Experiment gives NaCl (Fm-3m) a Poisson's ratio of 0.252 (rock salt, 295 K, Hill average of measured single-crystal constants, ultrasonic pulse). When rock salt NaCl is calculated with r2SCAN+rVV10, the polycrystalline Poisson's ratio ν (Hill average) is 0.232.
When elpasolite Cs2NaLuBr6 is calculated with r2SCAN, the mean atomic volume is 36 A^3/atom.
We ran vdW-DF2 on VAsO5 (space group P-1) (ε_biax = +1% in the (001) plane) and found that its conduction-band effective mass is 3.66 mₑ.
When Au2IBr (space group P-42_1m) is calculated with r2SCAN+rVV10, the net magnetization is 0.0 Bohr magnetons per atom.
In experiments on BaFeO3 (cubic perovskite, Pm-3m), the saturation moment per atom is 0.7 μB (powder, in a saturating field, magnetisation). We ran r2SCAN+U on BaFeO3 (space group P-3m1) and found that its net magnetization is 0.1 Bohr magnetons per atom.
When Cs2Li3CrTe4 (space group Ibam) is calculated with r2SCAN, the mean atomic volume is 33 A^3/atom.
We ran PBEsol on LiBGeO4 (space group I-4) (+1.6% biaxial strain in the (001) plane) (remark: without LO-TO splitting) and found that its highest Γ-point phonon frequency is 919 cm-1.
When cotunnite-type SnCl2 (space group Pnma) is calculated with r2SCAN+rVV10, the minimum optical phonon frequency at q = 0 is 17 cm-1 and the ω_max(Γ) with LO–TO splitting is 260 cm-1.
We ran r2SCAN on ThNiP2 (space group P4/nmm) (remark: the magnetic order is undecided) and found that its maximum local moment m_max is 0.24 μ_B, its saturation magnetic polarisation Js is 0.00 T, its modulus of the electron spin polarization P(EF) is 0.0 % and its energy change from FM to the most stable non-FM ordering is -0.6 meV per magnetic atom.
We ran r2SCAN on FeGeAs2 (space group I-42d) and found that its volumetric mass density is 5.21 g/cm³.
In the lab, CaO (Fm-3m) shows a bulk modulus of 110 GPa (rocksalt (B1), approximate value). We ran PBEsol on rock salt CaO and found that its compression modulus is 116 GPa.
When CsHgBi (space group Cmcm) is calculated with HSE06, the calculated bandgap energy is 0.7 eV.